{"compound": "In4Sn4BiSb3", "space_group": "No. 215", "method": "HSE06", "remark": "doubtful: the cell and its end members may not have kept one structure", "mixing energy relative to InSnBi and InSnSb in the F-43m structure [meV per atom]": -0.229}
{"compound": "Na3AcBi2Se6", "space_group": "No. 12", "method": "HSE06", "calculated E_gap [eV]": 2.65}
{"compound": "Sr2P2S6 (011) surface", "space_group": "No. 14", "system": "SrS-terminated, with 2 S beneath", "method": "r²SCAN", "E_surf [J m-2]": 0.28}
{"compound": "ZrSnTe", "space_group": "No. 129", "system": "Te 3d5/2 core electrons", "method": "HSE06", "binding energy EB (EF = 0) [eV]": 570.20}
{"compound": "Mn5Rh6In", "space_group": "No. 71", "method": "r²SCAN", "magnetization M [μ_B/atom]": 0.00}
{"compound": "CaY4Sb5", "space_group": "No. 71", "method": "r²SCAN+rVV10", "small-sphere absorption in water over the 400–700 nm range [μm²/μm³]": 14, "small-sphere absorption in water over the 700–1350 nm range [μm²/μm³]": 8.4}
{"compound": "strontium tungsten oxide (110) surface", "space_group": "No. 36", "system": "slab thickness = 11.2 Å", "method": "BEEF-vdW", "conduction band minimum below the vacuum level [eV]": 3.02}
{"compound": "orthorhombic silicon(IV) sulfide (110) surface", "system": "S-terminated, with S and 2 Si beneath, from the bulk band edges", "method": "r²SCAN+rVV10", "surface ionisation energy [eV]": 6.41}
{"compound": "NaMnAs2O7", "space_group": "No. 5", "method": "HSE06", "calculated E_gap [eV]": 2.40}
{"compound": "YAc3P2N6", "space_group": "P-3m1", "method": "r²SCAN shifted to the HSE06 gap", "refractive index for 589 nm light polarised normal to the c axis": 2.78, "index of refraction for c-polarized light (589 nm)": 2.82}
{"compound": "LiAlSe2", "space_group": "Pna21", "method": "r²SCAN", "enthalpy of formation [eV/atom]": -1.27}
{"compound": "Cr2ZrO7", "space_group": "No. 58", "method": "r²SCAN+U", "magnetic moment at the Cr site [Bohr magnetons]": 0.81, "magnetic moment at the Zr site [Bohr magnetons]": 0.03}
{"compound": "C6H8N2", "space_group": "No. 14", "system": "6 GPa", "measured": "C6H8N2 (P21/c) at ambient pressure: volume = 9.10 Å³/atom (20 K, diffraction)", "method": "r²SCAN+D3(BJ)", "V/N [Å³/atom]": 6.8}
{"compound": "fluorite calcium difluoride", "system": "starting from the Immm structure", "measured": "bulk modulus = 84 GPa", "method": "PET-OMAD-S (machine-learned potential)", "bulk modulus B0 [GPa]": 83}
{"compound": "I-43m Pd16S7(110) on Fm-3m Rh(110)", "method": "r²SCAN+rVV10", "work of separation W_sep [J m-2]": 3.53, "shortest film–substrate distance [Å]": 2.28, "Φ(Pd16S7) − Φ(Rh) [eV]": 0.344}
{"compound": "TlErSe2", "space_group": "No. 166", "method": "r²SCAN+rVV10", "gravimetric heat capacity at constant volume (298 K) [J g⁻¹ K⁻¹]": 0.184}